DFT results

I41md TaP(103) on I41/amd YSi2(103) by r²SCAN+rVV10 → work of interfacial separation 1.92 J m-2, shortest distance across the interface 2.31 angstrom, ΔΦ (TaP relative to YSi₂) 0.58 eV
Ni₄PdPt₅ [Pmmm] by r²SCAN+SOC → spin magnetization 0.50 T
OsCu₅ [Cmmm] by LDA (remark: doubtful: it includes the strain energy of another functional's geometry) → heat of formation 0.29 eV per atom
spinel CdSc₂Se₄ by r²SCAN+SOC → valence-band ΔSO 0.42 eV, hole-band spin splitting 0.00 meV, spin-splitting coefficient αVB 0.00 eV Å, conduction-band spin splitting Δc 0.00 meV, conduction-band spin-splitting coefficient α 0.00 eV Å
amorphous Zr53Al47 oxide by r²SCAN+rVV10 (remark: a learned potential made the glass) → Cahill-Pohl lower limit to the thermal conductivity at room temperature 1.2 W m-1 K-1, κ_min (Cahill-Pohl, high-T limit) 1.5 W m-1 K-1, longitudinal speed of sound 6.79 km s⁻¹, vT 3.53 km s⁻¹
GeSiS3 [C2/m] by HSE06, with r²SCAN's spin-orbit correction → calculated photodiode band gap 2.42 eV
CsK₂Sb (potassium cesium antimonide) [Fm3̄m], (311) slab by r²SCAN+rVV10 → γ_surf 0.41 J m-2
NaCaHgSb [F-43m] by r2SCAN → unit cell dimension a 7.570 angstrom, theoretical density 5.902 g/cm3, average nearest-neighbor distance 3.278 angstrom
C2/m Ga2O3(100) on Pm-3m CsPbBr3(100) by r²SCAN+rVV10 with HSE06 band edges → valence band discontinuity ΔEv (positive if higher in Ga₂O₃) -2.91 eV
Sr₂Cu₂MgO₂Se₂ [I4/mmm] by HSE06 → average electron effective mass 0.22 mₑ
Sc3Ag4Al4 [Immm], (107) surface by r2SCAN → E_vac − EF 3.95 eV
ZrPt₅P [P4/mmm] by r2SCAN → mean Bader effective charge QB of Zr 1.99 e, mean Bader effective charge QB of Pt -0.45 e, mean Bader effective charge QB of P 0.25 e
C₂HgN₂S₂ [Cmce] by rev-vdW-DF2 → average volume per atom 19.3 Å3/atom [lab value: C2HgN2S2 (C2/m): volume 20.12 Å³/atom (diffraction)]
SrH₂S₂, ultrathin sheet, two monolayers in the same orientation, hydrogen above strontium by r²SCAN+D3(BJ) → interlayer binding energy of the bilayer 0.166 J m-2
θ-copper dialuminide by LDA → heat of formation -0.19 eV per atom [lab value: formation enthalpy -0.141 eV/atom (298 K)]
Cu₃SnSe₃S [Cm] by r2SCAN → Fermi-level density of states g(EF) in the presence of SOC 0.48 per eV per atom
Mn₃Sn [Pm3̄m] by HISS (remark: not the ground state) → lowest ω_opt(Γ) (< 0 if imaginary) 137.0 cm⁻¹
Tb₂CuB₈O₁₆ [P2₁/c] by r2SCAN (remark: 4f levels left out) → calculated smallest direct band-gap energy Eg,dir 1.85 eV
chalcopyrite CuBS₂, Si substituting for B, in the growth environment that most promotes this defect by r²SCAN with HSE06 band edges → formation energy with the Fermi level at midgap 1.56 eV
Ag₆Au [R3̄m] by r2SCAN → Ag 4d contribution to N(EF) in states per eV per Ag atom 0.036, Au 5d contribution to N(EF) in states per eV per Au atom 0.058
VW₃ [Fm3̄m] by r2SCAN → heat of formation -0.09 eV per atom
COF₂ [Cmcm] by HSE06 → calculated smallest direct band-gap energy Eg,dir 8.09 eV
CdIn₂SnSb₄ [I4̄2m] by r²SCAN+rVV10, quasi-harmonic to first order → mean linear thermal expansion coefficient at room temperature from r2SCAN 5.3 ppm/°C, average linear thermal expansion coefficient from 300 to 1000 K calculated with r2SCAN 5.6 ppm/°C, average Grüneisen parameter at room temperature (r2SCAN) 0.62, thermal pressure coefficient αK_T at room temperature calculated with r²SCAN 0.72 MPa/K
Bi₂O₃ (bismuth(III) oxide) [Ia3̄] by HSE06 → average volume per atom 17.0 Å3/atom [lab value: Bi2O3 (P-421c): volume 16.88 Å³/atom (diffraction)]
BaIrCuZn [R3m] by r2SCAN → Ba 5d contribution to N(EF) in states per eV per Ba atom 0.46, Ir 5d contribution to N(EF) in states per eV per Ir atom 0.67, Cu 3d contribution to N(EF) in states per eV per Cu atom 0.15, Zn 3d contribution to N(EF) in states per eV per Zn atom 0.022
Cu₂O (copper(I) oxide) [Pn3̄m], [110] axis strained uniaxially by -1.5% by r2SCAN → strain energy 0.186 meV per atom, stress along the uniaxial loading direction (positive for tension) -0.308 GPa
Ti3Ir2Si3 [Cmcm] by r2SCAN → R at λ = 450 nm 49 %, R at λ = 550 nm 53 %, R at λ = 633 nm 54 %, R at λ = 650 nm 54 %
CaAcAl3O7 [P21] by r2SCAN → energy above the ground-state hull 3 meV per atom, energy of cohesion 6.46 eV per atom, theoretical density 4.72 g/cm3, ΔHf (incl. SOC) -3.435 eV per atom
AgAs₂ [P2₁/c] by r²SCAN+SOC (remark: The undoped crystal's own electrons and holes change the coefficient by 10 μV/K or more up to 10¹⁸ per cm³ at 600 K and up to 10¹⁹ at 900 K, and the second set's often at heavier doping and lower temperature too. Those values, of which some even have their sign reversed, hang on the gap, and on giving electrons and holes the same relaxation time. r2SCAN usually makes a gap too narrow. HSE06 gives these bands a gap of 0.95 eV) → number density of carriers of each sign without doping at room temperature 2.2e+14 cm^-3, number density of carriers of each sign without doping at 600 K 2.3e+17 cm^-3, number density of carriers of each sign without doping at 900 K 3.7e+18 cm^-3
Ba3Zn2Al4 [C2/m] by r2SCAN (remark: metallic, and in good metals electrons carry most of the heat) → B/G 1.68, longitudinal sound velocity 3.95 km s⁻¹, vt 2.27 km s⁻¹, average speed of sound 2.53 km s⁻¹, TD 244 K, minimal lattice thermal conductivity (k_min) 0.50 W m-1 K-1
Sr₃Al₂ [Cmmm] by r2SCAN → magnetization 0.028 T, DOS spin polarization at EF 0.0 %
TlAlO₂ [R32] by r2SCAN → electron effective mass in the ab plane 0.43 mₑ, electron m* (∥ c) 4.6 mₑ